First-principles data

compound	space group	system	measured	theory	remark	result
TiGaSb	No. 129	-	-	HSE	-	density of states within about 0.2 eV of the Fermi level 0.669 states/eV per atom
Sn2TiS2Se4	P-3m1	-1.5% biaxial strain in the (0001) plane	-	HSE06+D3(BJ)	-	volume 22 Å³/atom
NH4ZrSnF7	Pmna	-	-	r²SCAN	-	energy above hull 0.0 meV/atom; cohesive energy 4.49 eV/atom; density 3.78 g/cm³; formation energy with spin-orbit coupling -2.396 eV/atom
Pd$_{6}$In$_{2}$B	No. 123	-	-	r²SCAN	-	shear modulus 39.5 GPa; Young's modulus 109 GPa; Poisson ratio 0.38; density 10.6 g/cm³; hydrostatic bulk modulus 157 GPa; universal anisotropy index 1.5
tetragonal SrMoO$_{4}$	-	Mo 3d level, reference: molybdenum, in space group 229	-	r²SCAN	-	binding energy from the valence band top 229.66 eV; binding energy shift 1.76 eV; initial state part of the shift -0.37 eV; screening part of the shift 2.13 eV
TiSnO$_{4}$	No. 65	-	-	r²SCAN	has imaginary modes; without LO-TO splitting	highest zone-center phonon 785 cm-1
LiGe	No. 88	-	-	r2SCAN + SOC	The undoped crystal's own electrons and holes change the coefficient by 10 μV/K or more up to 10²⁰ per cm³ at 300 K, up to 10²⁰ at 600 K and up to 10²⁰ at 900 K, and the second set's often at heavier doping and lower temperature too. Those values, of which some even have their sign reversed, hang on the overlap, and on giving electrons and holes the same relaxation time. r2SCAN can close a real gap. HSE06 gives these bands no gap	undoped conductivity over relaxation time (300 K) 28 ×10¹⁸ per Ω m s; undoped conductivity over relaxation time (600 K) 32 ×10¹⁸ per Ω m s; undoped conductivity over relaxation time (900 K) 39 ×10¹⁸ per Ω m s
Sc8NiCu2	C2/m	-	-	r²SCAN	-	site moments (Ni) 0.49 μB
tolbachite (CuCl$_{2}$)	-	-	ordered moment 0.5 μB (for Cu, at 2 K, by neutron diffraction, on a powder)	rVV10	-	spin moment of Cu 0.47 μB
Sr3Ga2P4	C2/c	-	-	r2SCAN + SOC	-	undoped carriers of each sign (900 K) 1.6e+16 per cm³
WRu$_{2}$Ir	No. 38	-	-	r²SCAN	-	states at the Fermi level 0.63 per eV per atom
Ta$_{4}$W$_{3}$	No. 166	-	-	r²SCAN	-	plasma frequency 7.25 eV; rms Fermi velocity 6.48 ×10⁵ m/s; resistivity times mean free path 6.54 ×10⁻¹⁶ Ω m²; lowest plasma frequency 7.12 eV; highest plasma frequency 7.32 eV; resistivity times mean free path along best axis 6.42 ×10⁻¹⁶ Ω m²
Na$_{3}$WF$_{7}$	No. 8	-	-	r2SCAN+U	-	hole mass (at 13° from c) 31 m_e; hole mass (along b) 32 m_e
Rb$_{3}$BaBi(P$_{2}$O$_{7}$)$_{2}$	No. 4	-	-	r²SCAN	-	electron effective mass 7.80 m_e
zinc-blende ZnTe	-	diffusion of zinc-site cadmium via zinc vacancies, 2- charge state	-	r²SCAN	-	migration barrier (in all three dimensions) 1.39 eV; top of the highest hop in which the guest moves 0.94 eV
RbNdO$_{2}$(10$\bar{1}$4) with a rhombohedral BaTiO$_{3}$(11$\bar{2}$0) overlayer	-	-	-	r2SCAN+rVV10	-	work of separation 0.68 J/m²; shortest distance across 2.47 Å
Sr$_{3}$PdP$_{4}$(010) slab	No. 71	13.6 Å film	-	HISS	-	theoretical band gap 0.0 eV
Heusler Co2NbAl	Fm-3m	-	-	r2SCAN, harmonic	-	top of the phonon spectrum by r2SCAN 356 cm⁻¹; lowest phonon among the waves that double the cell (negative if imaginary) by r2SCAN 141 cm⁻¹; ratio of the lowest phonon gap's upper edge to its lower (1 if there is no gap) by r2SCAN 1.29; harmonic heat capacity per volume at 298 K by r2SCAN 2.85 MJ/(m³·K)
Ca$_{4}$CmO(BO$_{3}$)$_{3}$	No. 8	-	-	r²SCAN	-	theoretical least direct gap 4.16 eV
MgAu8Al2	C2/m	-	-	r²SCAN	-	states at Fermi level with spin-orbit coupling 0.22 per eV per atom
YAgO$_{2}$	No. 194	-	-	mBJ	doubtful	hole mass (harmonic mean over directions) 1.477 m_e
MnFe$_{8}$Ni$_{3}$	No. 47	-	-	PBEsol+SOC	-	magnetic moment 2.1 μB/atom
Ti$_{3}$TaC$_{2}$As$_{2}$	No. 156	-	-	r²SCAN	-	volume 13 Å³/atom
CaCuC$_{2}$	No. 38	-	-	GGA-PBEsol	without LO-TO splitting	highest zone-center phonon 1519 cm-1